V3Se4 (C2/m) by r²SCAN+rVV10 → average volume per atom 19.1 Å³ per atom [experimental value: volume 18.24 Å³/atom (diffraction)]
BiPS4 (Ibca), (101) surface, ending in BiS4 over S, from the bulk band edges by HSE06 → surface ionisation energy 6.52 eV
indium(II) telluride (InTe) (Fm-3m), uniaxial strain ε = -1% along [111] by HSE06 → average volume per atom 30.0 Å³ per atom [experimental value: unstrained InTe (Fm-3m): volume 29.22 Å³/atom (diffraction)]
C12H32CuLi2O18 (P1) by r²SCAN+rVV10 → formation enthalpy -0.76 eV/atom
BeMg$_{3}$Se$_{4}$ (I-42m), using the BeMg$_{3}$S$_{4}$ cell parameters by GW (G0W0@r²SCAN) → computed lowest direct band-gap energy E$_{dir}$ 4.222 eV
TiSnTe$_{6}$ (C2/m) by r²SCAN+rVV10 → formation enthalpy -0.38 eV/atom
Rb$_{2}$GdYS$_{4}$ (P-3m1) by r²SCAN+rVV10 → minimum Y–S interatomic distance 2.77 Å, minimum Gd–S interatomic distance 2.78 Å, minimum Rb–S interatomic distance 3.30 Å
LaPt$_{2}$Ag$_{2}$ (I4/mmm) by r2SCAN → bandgap calculated with spin–orbit coupling (SOC) 0.00 eV